Computed values

- Pt2Si in I4/mmm: r2SCAN volume 15.4 Å³/atom; vs observed: volume 15.49 Å³/atom (diffraction)
- Ca3PCl3 in Pm-3m: PBEsol (remark: without LO-TO splitting) highest zone-center phonon frequency 277 cm-1
- antifluorite Na2Se in Fm-3m: GW (G0W0@PBEsol) theoretical band gap 3.66 eV
- RbTaF6 in R-3m: r2SCAN density 4.69 g/cm³, energy above competing phases -54 meV/atom, cohesive energy 5.27 eV/atom
- SrCa(TeO3)2 in P21/c: r2SCAN, averaged at 300 K mean hole mass 1.69 mₑ
- W2MoReS8 in P-6m2, +3% shear strain between [1-100] and [0001]: vdW-DF-C09 theoretical band gap 0.00 eV
- Zn3Au in Fm-3m: PBEsol (remark: doubtful: the cell is unstable against strain in DFT) elastic constant C11 98.85 GPa, elastic constant C12 126.6 GPa, elastic constant C44 51.05 GPa
- CuFeBr4 in P-42c: r2SCAN density 4.16 g/cm³, energy above competing phases -31 meV/atom, cohesive energy 2.95 eV/atom
- 2H-AlP, under biaxial strain of -2.4% in the (11-20) plane: r2SCAN mean electron effective mass 0.33 m_e
- Hf2NH2 in P-3m1: r2SCAN volume 9.7 Å³/atom
- BeZnS2 in P-4m2: PET-OMat-S (machine-learned potential) shear modulus (Hill average) 45.62 GPa, Young's modulus (Hill average) 115.0 GPa, elastic constant C11 146.9 GPa, elastic constant C12 29.84 GPa, elastic constant C13 59.98 GPa, elastic constant C33 125.4 GPa
- Li2CuScO4 in I-4m2: r2SCAN largest atomic moment 0.71 μB, magnetisation 0.00 T, lead of parallel spins over the best other order -95 meV per magnetic atom
- Lu2TiAl3 in R-3m: r2SCAN bulk modulus 90 GPa
- UMnSbN in P4/nmm: r2SCAN formation energy -0.98 eV/atom
- BaZnH in Cmcm: r2SCAN+rVV10 density 4.47 g/cm³, cohesive energy 2.42 eV/atom, states at Fermi level 0.46 per eV per atom
- β-cristobalite SiO2 in I-42d: PET-OMAD-S (machine-learned potential) elastic constant C44 23.62 GPa, Poisson's ratio (Hill average) 0.040, longitudinal speed of sound in a polycrystal 5.300 km/s, transverse speed of sound in a polycrystal 3.670 km/s, elastic Debye temperature 479.2 K; vs observed: SiO2 (amorphous): Poisson's ratio 0.17 (glass), Debye temperature 495 K (from elastic constants, from low-temperature elastic constants); SiO2 (amorphous, fused quartz): longitudinal speed of sound 5968 m/s, transverse speed of sound 3765 m/s, or 3.765 km/s (293 K)